Calculated properties

formula & symmetry & case & theory & remark & result & measured \\
\hline
C₆H₈Cl₂N₂O₂Zn & Pc, No. 7 & - & r2SCAN+rVV10 & - & volume per atom 11.4 Å³ per atom & volume 12.05 Å³/atom (296 K, diffraction) \\
strontium uranium sulfide Sr₃US₆ & R3̄c, No. 167 & - & r2SCAN+rVV10 & - & Sr-projected mean phonon frequency 108 cm^-1; U-projected mean phonon frequency 131 cm^-1; S-projected mean phonon frequency 209 cm^-1 & - \\
Fe-Co compound FeCo₄ & I4/m, No. 87 & - & r2SCAN meta-GGA & - & reflectance dip wavelength 570 nm; reflectance at the dip 46 % & - \\
sodium silver platinum chloride NaAg₂PtCl₈ & P2/m, No. 10 & - & r2SCAN+rVV10 & - & DOS at the Fermi level 0.18 per eV per atom & - \\
4BS (tetrabasic lead sulphate) & - & H interstitial (Hᵢ), in the growth that favours it most & r2SCAN with HSE06 band edges & further charges may be stable & E_form (EF at midgap) 0.24 eV & - \\
CaFeO₁₄P₄V & P1, No. 1 & - & r2SCAN+U & - & magnetic moment on the iron atom 4.02 μB; magnetic moment on the vanadium atom -1.54 μB & - \\
Cs2HfI6 & Fm-3m & - & DFT (PBEsol) & - & lowest Γ-point phonon frequency excluding acoustic modes (imaginary reported as negative) 14.36 cm^-1 & - \\
C₆H₁₄N₄ & C2/c, No. 15 & - & r2SCAN+rVV10 & - & energy above the ground-state hull 200 meV/atom; cohesive energy (E_coh) 4.16 eV atom⁻¹; crystal density 1.21 g/cm3 & - \\
strontium hafnium oxide Sr₂HfO₄ & I4₁/acd, No. 142 & O vacancy (V_O), site 16d at 0 0.25 0.29, in the growth that favours it most & r2SCAN with HSE06 band edges & further charges may be stable; The perfect crystal gains by a distortion that a defect or a carrier set off in another calculation, so it is probably unstable at 0 K, and these numbers are for the undistorted form & E_f(q = +2, EF = E_VBM) -6.84 eV; E_f(q = +1, EF = E_VBM) -3.60 eV; E_f(q = 0, EF = E_VBM) 0.58 eV & - \\
yttrium zinc sulfide Y₄ZnS₃ & I4/mmm, No. 139 & - & r2SCAN meta-GGA & - & zinc electric field gradient (Vzz) 1.65 ×10²¹ V/m²; asymmetry parameter of the electric field gradient at Zn 0.00; modulus of the zinc nuclear quadrupole coupling e²Qq/h 4.86 MHz; maximum zinc nuclear quadrupole resonance (NQR) frequency 1.46 MHz & - \\
aluminum antimonide & P6₃mc, No. 186 & - & r2SCAN meta-GGA & - & magnetic moment 0.00 Bohr magnetons per atom & - \\
TiVO3 & R-3 & - & r2SCAN meta-GGA & - & maximum local magnetic moment 1.86 μB; saturation magnetization 0.00 T; magnetic energy difference ΔE = E_other − EFM (lowest-energy other order) -286 meV per magnetic atom & - \\